| crystal | space group | system | experiment | theory | volume per atom (PBE) [Å³ per atom] | formation energy (DFT-PBE) [eV per atom] |
|---|---|---|---|---|---|---|
| BiCuOTe | P4/nmm | compare: mixture | - | PBE | 20.05 | -0.542 |
| Li6 Pb1 Si1 | #123 | compare: mixture | - | PBE | 16.54 | -0.271 |
| tetragonal TiH2 | - | compare: elements | volume = 7.25 Å³/atom (diffraction), formation enthalpy = -144 kJ/mol (the most negative of five values that differ by 15%) | PBE | 7.18 | -0.494 |
| Ta5WTe2 | P4mm | compare: mixture | - | PBE | 21.11 | -0.145 |